Simulation summary

We ran SCAN on NbON (I4₁md, No. 109) and found that its density is 5.19 g/cm³.
We ran r2SCAN with spin–orbit coupling on p-type conduction in PaNa₃F₈ (I4/mmm, No. 139) and found that its highest power factor over relaxation time (300 K) is 13 ×10¹⁰ W/(m K² s), its highest power factor over relaxation time (600 K) is 19 ×10¹⁰ W/(m K² s) and its highest power factor over relaxation time (900 K) is 19 ×10¹⁰ W/(m K² s).
We ran r2SCAN on SnGe(PO4)2 (C2/m) and found that its electron mass (at 14° from the normal to the ab plane) is 0.45 m_e, its electron mass (along b) is 0.49 m_e and its electron mass (at 14° from a) is 0.99 m_e.
When ZrLiSe₂ (P3̄m1, No. 164) is calculated with r2SCAN, the bulk modulus is 56 GPa.
We ran r2SCAN+rVV10 on Tl6ICl5 (C2/m) and found that its band centre from the valence band top (filled shells, Cl 3p) is -2.35 eV.
We ran r2SCAN on AuLa₆Si₂ (Immm, No. 71) and found that its electrons per atom (filled shells, La 5d) is 2.2, its band centre from the Fermi level (filled shells, La 5d) is -1.46 eV, its electrons per atom (filled shells, La 4f) is 0.1, its band centre from the Fermi level (filled shells, La 4f) is -1.24 eV, its electrons per atom (filled shells, Au 5d) is 9.5 and its band centre from the Fermi level (filled shells, Au 5d) is -4.66 eV.
In experiments on Ni0.5Pt0.5 (alloy, Fm-3m), the ordered moment is 0.28 μB (for Ni, magnetic diffuse neutron scattering). When PtNi (R-3m) (spins alternating (11-20) planes) is calculated with BEEF-vdW, the density of states within about 0.4 eV of the Fermi level is 1.789 states/eV per atom and the largest spin moment on one atom is 0.458 μB.
We ran r2SCAN on In₃Ag₂Ba₂ (C2/m, No. 12) and found that its electrons per atom (filled shells, In 5p) is 2.6 and its band centre from the Fermi level (filled shells, In 5p) is -2.25 eV.
We ran r2SCAN on a vacancy–F defect pair (VN–FO) in Si₂N₂O (Cmc2₁, No. 36) (remark: F_O–v_N can rearrange into a lower defect; v_N(0) can rearrange into a lower defect; v_N can rearrange into a lower defect) and found that its binding energy (positive if they attract) (F_O(-1) + v_N(0) → F_O–v_N(-1)) is 1.33 eV.
When CuRbCl3 (Pbcn) is measured, the volume is 25.63 Å³/atom (diffraction). When CuRbCl₃ (C2/c, No. 15) is calculated with r2SCAN+U, the volume is 25.9 Å³ per atom.
We ran r2SCAN+U shifted to the HSE06 gap on ZnGaVO4 (C2/m) and found that its refractive index at 589 nm (perpendicular to the bc plane) is 1.97, its refractive index at 589 nm (along c) is 2.02 and its refractive index at 589 nm (along b) is 2.14.
We ran PBEsol on NbAgK₂O₄ (I4̄, No. 82) (fixed K₂NaNbO₄ cell) and found that its static dielectric constant is 8.1.